First-principles data

| Compound | Symmetry | Case | Method | Remark | Result | measured |
|---|---|---|---|---|---|---|
| monoclinic Gd3SbO3 | C2/m | at a pressure of 20 GPa | r2SCAN | not the ground state | volume 16.3 Å³ per atom | Gd3SbO3 (C2/m) at ambient pressure: volume 19.30 Å³/atom (293 K, diffraction) |
| UOsB4 | Cmmm | - | r2SCAN | - | mean Bader basin volume (U) 16.4 Å³; mean Bader basin volume (Os) 14.6 Å³; mean Bader basin volume (B) 7.6 Å³ | - |
| cubic Hf4Au4InGa3 | P-43m | at a pressure of 1 GPa | PBEsol | - | theoretical band gap 0.52 eV | - |
| AlSiP | P3m1 | -4.5% biaxial strain in the (0001) plane, other dimensions held | PBEsol+D3(BJ) | - | theoretical band gap 0.31 eV | - |
| Pb13O10Br6 | C2/c | - | r2SCAN with spin–orbit coupling | - | valence spin splitting 0.00 meV; valence spin splitting coefficient α 0.00 eV Å; conduction spin splitting 0.00 meV; conduction spin splitting coefficient α 0.00 eV Å | - |
| Ta4NiGa | P4/nbm | (001) surface, no spin | r2SCAN | - | surface energy 2.58 J/m² | - |
| RuIn3 (101)/ScAlN2 (110) [wurtzite (10-10)] heterointerface | - | - | r2SCAN+rVV10 with HSE06 band edges | - | valence offset (film less substrate) 2.08 eV; conduction offset (film less substrate) -1.57 eV | - |
| tetragonal Rb3WF6 | P4/mnc | - | r2SCAN+U shifted to the HSE06 gap | - | theoretical onset above band gap 3.47 eV; onset of direct absorption at 10 per μm 7.90 eV; direct absorption at 589 nm 0.00 per μm; efficiency of an ideal solar cell 0.5 μm thick by direct absorption 0.1 % | - |